orthorhombic ordered Mg₀.₅Zn₀.₅Se (space group No. 31) by HSEsol → theoretical min. direct gap 2.87 eV, theoretical fundamental gap including spin–orbit effects 2.74 eV, mass density 4.27 g/cm^3, E_compound − E_competing phases 26 meV/atom
orthorhombic O₃PbRu (space group No. 62), at 8 GPa by HSE12 (remark: doubtful) → V/N 11.8 Å^3/atom
tetragonal Al₇Ba₂Si (space group No. 115) by DFT (r2SCAN) → mean Ba Bader volume 26.5 Å^3, mean Al Bader volume 21.6 Å^3, mean Si Bader volume 29.3 Å^3
ReAlGe (space group I4mm) by hybrid DFT (HSE06) → theoretical min. direct gap 1.13 eV, theoretical fundamental gap including spin–orbit effects 0.43 eV, theoretical minimum direct band gap with spin-orbit coupling 0.74 eV
tetragonal Eu₂Ge₂OSc₂ (space group No. 139) by DFT (r2SCAN) → O-site Vzz 0.54 ×10²¹ V/m², EFG asymmetry parameter η at the O site 0.00, size of the O NMR quadrupolar coupling CQ 0.337 MHz, highest-frequency O NQR line 0.101 MHz
ScZr2NbFe8 (space group P-4m2), double counting: fixed, bands: r2scan, kelvin: 600 by r2SCAN+DMFT at 600 K with a fixed double counting → magnetic-ion share of the DMFT DOS at the gap edge where that share is smaller (0 if gapless or if a wide band sets the gap) 0.00 %
tetragonal Bi₂BrO₄Yb (space group No. 123), at 600 K by DFT (r2SCAN) → phonon frequency at which cumulative κ_lat reaches 50% of the total 58 cm^-1, phonon frequency at which cumulative κ_lat reaches 90% of the total 322 cm^-1
orthorhombic MoNb₂ReSe₈ (space group No. 25), In_Mo, 1 in 4 by rVV10 → lattice parameter a 3.467 angstrom, lattice constant b 12.77 angstrom, cell length c 6.031 angstrom, ⟨dNN⟩ (dopant site, 6-fold coordination) 2.769 angstrom, change in average atomic volume 2.715 %
wadsleyite (dimagnesium silicate), V_O, site 4e at 0 0.25 0.78 by hybrid DFT (HSE06) (remark: further charges may be stable) → (2+/+) double donor level above the valence band 2.74 eV, (2+/+) double donor level below the conduction band 3.89 eV, (+/0) donor level above the valence band 4.13 eV, (+/0) donor level below the conduction band 2.50 eV
tetragonal Al₂Ni₃Ti (space group No. 123) by DFT-PBEsol → minimum optical phonon frequency ω_min at the Γ point (imaginary modes negative) 126.3 cm^-1
ZrAgGa (space group P-62m) by DFT (r2SCAN) → V/N 18.2 Å^3/atom
SrGa2Ge2O8 (space group P21/c), O vacancy, site 4e at 0.02 0.08 0.31, in the growth that favours it most by r2SCAN with HSE06 band edges (remark: further charges may be stable) → defect formation energy E^f for a mid-gap Fermi level 0.73 eV
hexagonal N₃Nb₂Ta (space group No. 187), temperature: 300, doping: 20 by scattering in proportion to the density of states in r2SCAN with spin-orbit coupling → thermoelectric power for 10²⁰ electrons/cm³ at room temperature assuming a relaxation time inversely proportional to the density of states -31 μV/K, Seebeck coefficient α at room temperature for 10²⁰ cm⁻³ hole doping with relaxation time τ ∝ 1/DOS -24 μV/K
CdCN3H6Br3 (space group C2/c), electrons by HSE06+SOC → Seebeck coefficient S at T = 900 K and doping concentration 1e+18 cm⁻³ -539 μV/K, Seebeck coefficient S at T = 900 K and doping concentration 1e+19 cm⁻³ -342 μV/K, Seebeck coefficient S at T = 900 K and doping concentration 1e+20 cm⁻³ -160 μV/K
tetragonal GaMnTi₂ (space group No. 123), (101)-oriented surface, outermost layer a half layer of Mn, subsurface Ti by DFT (r2SCAN) → tensile surface stress τ averaged over in-plane directions 1.8 N/m
rhombohedral Ag₆AlF₁₂ (space group No. 148) by DFT (r2SCAN) → average phonon frequency of the Ag atoms 110 cm^-1, average phonon frequency of the Al atoms 433 cm^-1, average phonon frequency of the F atoms 242 cm^-1
monoclinic dirubidium carbonate (Rb₂CO₃) (space group No. 14) by B3LYP → theoretical min. direct gap 5.07 eV
Sb4Se3S3 (space group Pmc21), Se vacancy, site 2a at 0 0.05 0.69 by r2SCAN+rVV10 with HSE06 band edges (remark: further charges may be stable) → zero-phonon line for electron capture in charge state +1 0.75 eV, relaxation energy for electron capture in charge state +1 0.63 eV, mean phonon energy ħω for electron capture at q = +1 10 meV, HR factor S, lower limit (e⁻ capture, charge state +1) 65.1, classical ΔEb for nonradiative electron capture at charge +1 0.01 eV
triclinic AuF₆GaSi (space group No. 2) by DFT (r2SCAN) → mass density 5.33 g/cm^3, E_compound − E_competing phases 165 meV/atom, cohesive energy per atom 4.39 eV atom⁻¹
tetragonal Br₂Cl₄Rb₂Te (space group No. 87) by r2SCAN+rVV10 shifted to the HSE06 gap → ordinary index no at 589 nm (E ⊥ c) 2.11, index of refraction for c-polarized light (589 nm) 2.35
hexagonal Nb₆Sn₆Y (space group No. 191), (0001)-oriented surface, outermost layer a half layer of Sn, subsurface Sn by DFT (r2SCAN) → surface energy per unit area 1.46 J m⁻²
tetragonal ordered Hf₀.₇₅Zr₀.₂₅O₂ (space group No. 121), valence-band holes by HSE06+SOC → Seebeck coefficient S at T = 900 K and doping concentration 1e+18 cm⁻³ 898 μV/K, Seebeck coefficient S at T = 900 K and doping concentration 1e+19 cm⁻³ 700 μV/K, Seebeck coefficient S at T = 900 K and doping concentration 1e+20 cm⁻³ 502 μV/K, Seebeck coefficient S at T = 900 K and doping concentration 1e+21 cm⁻³ 305 μV/K
rhombohedral BaMo₂O₈Rb₂ (space group No. 166) by hybrid DFT (HSE06) → theoretical bandgap energy 6.03 eV; vs expt.: optical gap 4.4 eV (UV/Vis-NIR absorption edge)
tetragonal Al₄Fe₅Ta (space group No. 123) by DFT (r2SCAN) → V/N 12.8 Å^3/atom